{"compound": "Y2FeRh2Ir2B4", "space_group": "Fmmm", "system": "193Ir Mössbauer spectrum", "method": "r2SCAN meta-GGA", "δ_IS (Ir, rel. to Ir metal) [mm/s]": 0.91}
{"compound": "NiRhRuO6", "space_group": "P-31c", "method": "r2SCAN+U", "n-type DOS effective mass [mₑ]": 4.8, "CB effective density of states at 300 K [per cm³]": 2.6e+20, "energy offset of the next same-spin conduction band [eV]": 0.00, "hole eff. mass [mₑ]": 5.8, "m*_DOS,h [mₑ]": 15, "300 K effective density of valence-band states N_V [per cm³]": 1.4e+21}
{"compound": "AuBa4Si22", "space_group": "Ama2", "method": "r2SCAN meta-GGA", "density of states at the Fermi level [per eV per atom]": 0.47}
{"compound": "fcc Al", "method": "r2SCAN meta-GGA", "Tc with μ* = 0.10 [K]": 0.86, "Tc with μ* = 0.16 [K]": 0.00}
{"compound": "Ca2Ni2Zn", "space_group": "Immm", "method": "HSE06 hybrid DFT", "mean density of states in a window of roughly ±0.4 eV centred on E_F [states/eV per atom]": 0.362}
{"compound": "ordered Sc0.125Al0.875N", "space_group": "Cm", "system": "Al_{Sc}, in the growth that favours it most", "method": "r2SCAN with HSE06 band edges", "remark": "further charges may be stable; Its formation energy is below zero at every Fermi level, so either the crystal takes up this defect in bulk, or a competing phase that would limit it isn't listed", "defect formation energy of the 0 charge state for E_F at the valence band edge [eV]": -1.50, "defect formation energy of the -1 charge state for E_F at the valence band edge [eV]": 4.14, "defect formation energy of the -2 charge state for E_F at the valence band edge [eV]": 10.19}
{"compound": "BGa2InSb4", "space_group": "Pm", "system": "+1% biaxial strain in the (001) plane", "method": "r2SCAN meta-GGA", "softest optical mode frequency at q = 0 (negative if unstable) [1/cm]": 37.50}
{"compound": "BCaNi3Pd", "space_group": "P6/mmm", "method": "r2SCAN meta-GGA", "ε″ (interband, 0.5 eV)": 61, "ε″ (interband, 0.75 eV)": 51, "ε″ (interband, 1 eV)": 36, "ε″ (interband, 1.25 eV)": 31, "ε″ (interband, 1.5 eV)": 19, "ε″ (interband, 2 eV)": 20}
{"compound": "RuB", "space_group": "P63/mmc", "method": "r2SCAN meta-GGA", "bulk modulus B [GPa]": 312, "experimental value": "RuB (P-6m2): bulk modulus 261 GPa (powder)"}
{"compound": "BaMnO6Rh", "space_group": "P312", "system": "at 600 K", "method": "r2SCAN meta-GGA", "lattice contribution to the thermal conductivity [W/(m·K)]": 2.7, "k_L (no isotope scattering) [W/(m·K)]": 2.7, "lattice thermal conductivity at a crystallite size of 100 nm [W/(m·K)]": 2.4, "lattice component of thermal diffusivity [mm²/s]": 1.0, "constant-volume volumetric heat capacity ρc_v [MJ/(m³ K)]": 2.70, "heat-capacity-weighted anharmonic phonon linewidth as a percentage of frequency": 3.2}
{"compound": "InSe8Ti5", "space_group": "C2/m", "method": "r2SCAN meta-GGA", "density of states at the Fermi level [per eV per atom]": 0.36}
{"compound": "Bi2NiO6Ti", "space_group": "R3", "method": "r2SCAN+U", "spontaneous polarization P_s [μC cm⁻²]": 100, "upper limit of the energy barrier to polarisation reversal [meV atom⁻¹]": 48.3, "potential-well depth of the polar phase (upper limit) [meV atom⁻¹]": 29.6, "upper bound on the ideal switching field [MV/cm]": 20.4, "energy of the nonpolar reference structure relative to the polar phase [meV atom⁻¹]": 29.6}
{"compound": "BeHgTe2", "space_group": "Pna21", "method": "r2SCAN+rVV10 and r2SCAN", "peak center of the strongest Raman line [1/cm]": 133, "area percentage of the strongest Raman peak": 21, "scattering efficiency of the strongest Raman-active phonon [×10⁻⁹ per cm per sr]": 3100, "total Raman efficiency S_tot [×10⁻⁹ per cm per sr]": 14000, "⟨ε_∞⟩": 9.19}
{"compound": "PPb2Pd3", "space_group": "P4132", "method": "r2SCAN meta-GGA", "ΔH_f [eV atom⁻¹]": -0.25}
{"compound": "C18H10CrO5", "space_group": "P-1", "method": "r2SCAN+rVV10", "O 2p orbital occupancy per atom": 4.4, "VBM-referenced center of mass of the occupied O 2p partial DOS [eV]": -5.38}
{"compound": "HfSSe", "space_group": "C2/m", "method": "r2SCAN+rVV10", "electron effective mass along b [mₑ]": 0.33, "electron effective mass m_e* at 9° from c [mₑ]": 0.41, "electron effective mass at 9° from the normal to the bc plane [mₑ]": 1.1}
{"compound": "alpha-GaPO4", "space_group": "P3121", "system": "O and P on each other's sites, charge: 0", "method": "r2SCAN meta-GGA", "remark": "ends as another defect, in which an exchanged atom lies far from the site that it was given", "antisite pair formation energy (nearby sites) [eV]": 12.30}
{"compound": "Ca2CoO6Pt", "space_group": "P-1", "method": "HSE06 hybrid DFT", "theoretical direct band gap [eV]": 0.69}
{"compound": "MnPdPt2", "space_group": "P4/mmm", "method": "r2SCAN meta-GGA", "bulk modulus B [GPa]": 201}
{"compound": "AgCo3Cu2", "space_group": "P3m1", "method": "PBEsol+DMFT", "max. long-lived d moment (PM state) [Bohr magnetons]": 1.253, "largest instantaneous d-shell moment m_inst [Bohr magnetons]": 1.748, "effective mass enhancement": 3.277}
{"compound": "Sc3GaO6", "space_group": "R-3", "method": "GW (G₀W₀@r2SCAN)", "theoretical bandgap energy [eV]": 7.10}
{"compound": "Al3Rh4Zn", "space_group": "I4/mmm", "method": "r2SCAN meta-GGA", "Rh 4d orbital occupancy per atom": 8.6, "centre of gravity of the occupied Rh 4d states with respect to the Fermi energy [eV]": -2.95, "Zn 3d orbital occupancy per atom": 10, "centre of gravity of the occupied Zn 3d states with respect to the Fermi energy [eV]": -7.30, "Al 3p orbital occupancy per atom": 2.1, "centre of gravity of the occupied Al 3p states with respect to the Fermi energy [eV]": -4.34}
{"compound": "CCoGaMn2", "space_group": "P4/mmm", "method": "r2SCAN meta-GGA", "principal EFG component V_zz at the C site [×10²¹ V/m²]": -0.34, "carbon electric field gradient (EFG) asymmetry parameter": 0.00}
{"compound": "AsCoTi", "space_group": "Pnma", "method": "r2SCAN meta-GGA", "real part of the dielectric function at 633 nm": 3.7, "ε″(633 nm)": 22}
{"compound": "rhombohedral FOY", "system": "neutral V_{F}, net charge 0, unpaired electrons: 1", "method": "HSE06 hybrid DFT", "remark": "not checked against measurements", "E_form vs. ½ F2(g) [eV]": 6.57}
{"compound": "B2CoNbNi", "space_group": "I-4m2", "method": "r2SCAN meta-GGA", "avg. Bader vol. (Nb) [Å^3]": 11.6, "avg. Bader vol. (Co) [Å^3]": 9.8, "avg. Bader vol. (Ni) [Å^3]": 9.8, "avg. Bader vol. (B) [Å^3]": 8.3}
{"compound": "FePd", "space_group": "Pmma", "method": "WC", "theoretical bandgap energy [eV]": 0.00}
{"compound": "Rh2PtSn4", "space_group": "C2/m", "method": "r2SCAN meta-GGA", "DOS at E_F with SOC [per eV per atom]": 0.33}
{"compound": "Mo3Ni2O8", "space_group": "P63mc", "system": "+1% biaxial strain in the (0001) plane", "method": "DFT (PBEsol)", "remark": "doubtful: this method may have relaxed the cell to another structure than the given one", "volume [A^3/atom]": 11.1}
{"compound": "In2Ga4Al", "space_group": "Cmmm", "method": "r2SCAN meta-GGA", "ε″ (interband, 0.5 eV)": 257, "ε″ (interband, 0.75 eV)": 120, "ε″ (interband, 1 eV)": 88, "ε″ (interband, 1.25 eV)": 64, "ε″ (interband, 1.5 eV)": 41, "ε″ (interband, 2 eV)": 14}
{"compound": "H3MnRb", "space_group": "P63/mmc", "method": "r2SCAN meta-GGA", "remark": "With all its spins parallel, the crystal lies 34 meV per spin above this order in r2SCAN, which is far less than in the model. So its spins don't follow the model, and none of these values can be relied on", "mean Mn spin magnetic moment including the spin polarization it induces [Bohr magnetons]": 4.69}
{"compound": "PtNi3", "space_group": "C2/m", "method": "MEAM (force field)", "volume [A^3/atom]": 12.1}